{"compound": "tetragonal FeNbMoO₆", "space_group": "P4₂nm, #102", "method": "r²SCAN+U", "remark": "has imaginary modes", "most negative phonon frequency [1/cm]": -37, "max. phonon frequency [1/cm]": 842}
{"compound": "monoclinic NiCu₃", "space_group": "C2/m, #12", "method": "DFT (LDA)", "calculated electronic band gap [eV]": 0.00, "expt.": "Cu0.75Ni0.25 (alloy, Fm-3m): band gap 0 eV (metallic, no gap)"}
{"compound": "rhombohedral VMo₄(0001)", "space_group": "R3̄m, #166", "system": "film 17.9 angstroms in thickness", "method": "vdW-DF-cx", "remark": "doubtful: it includes the strain energy of another functional's geometry", "surface formation energy [J/m2]": 3.74}
{"compound": "Cu2SnI4", "space_group": "C2/m", "method": "r²SCAN+rVV10 shifted to the HSE06 gap", "calculated onset–gap separation (E_onset − E_gap) [eV]": 0.44, "direct absorption edge (α = 10 μm⁻¹) [eV]": 3.25, "direct absorption coefficient at 589 nm [per μm]": 0.00, "limiting efficiency of a 0.5-micrometre-thick solar cell based on the direct absorption spectrum [%]": 4.7}
{"compound": "monoclinic RbAuCl₄ (rubidium tetrachloroaurate)", "space_group": "C2/c, #15", "method": "MS2", "formation energy from the elements [eV atom⁻¹]": -1.01, "expt.": "formation enthalpy -614 kJ/mol, or -1.06 eV/atom (isoperibol solution calorimetry)"}
{"compound": "orthorhombic CuVS₃", "space_group": "Pnma, #62", "method": "DFT (r2SCAN)", "K0 [GPa]": 50}
{"compound": "Y2NiFeO6", "space_group": "P21/c", "method": "r²SCAN+U", "Js [T]": 0.64, "spin polarization ratio at the Fermi level [%]": 100}
{"compound": "SrCaCuGe3", "space_group": "Fmmm", "method": "DFT (r2SCAN)", "ε2 at 0.5 eV excluding the intraband (Drude) term": 16, "ε2 at 0.75 eV excluding the intraband (Drude) term": 17, "ε2 at 1 eV excluding the intraband (Drude) term": 14, "ε2 at 1.25 eV excluding the intraband (Drude) term": 10, "ε2 at 1.5 eV excluding the intraband (Drude) term": 11, "ε2 at 2 eV excluding the intraband (Drude) term": 18}
{"compound": "zinc substituting for gallium at the Pt(001)/GaAs(001) interface", "system": "1.56 x 10^14 cm^-2", "method": "DFT (r2SCAN)", "remark": "the reference site may not be converged; an idealized interface; this method failed its lab check on Si and Ge", "energy of segregation to the interface from within GaAs [eV]": -0.46}
{"compound": "rhombohedral Tl₂GeTeO₆", "space_group": "R3, #146", "method": "hybrid DFT (HSE06)", "calculated minimum direct band gap [eV]": 3.24, "calculated band gap with SOC [eV]": 3.04, "calculated smallest same-k valence-to-conduction gap with SOC [eV]": 3.13}
{"compound": "hexagonal Ti₆IrSe₂", "space_group": "P6̄2m, #189", "method": "DFT (r2SCAN)", "L* value": 81, "colour parameter a*": 2, "color parameter b*": 6, "chroma in the CIE L*a*b* colour space": 7}
{"compound": "orthorhombic LaPdIn₄", "space_group": "Cmcm, #63", "method": "DFT (r2SCAN)", "reflectivity (450 nm) [%]": 58, "reflectivity (550 nm) [%]": 62, "reflectivity (633 nm) [%]": 65, "reflectivity (650 nm) [%]": 65}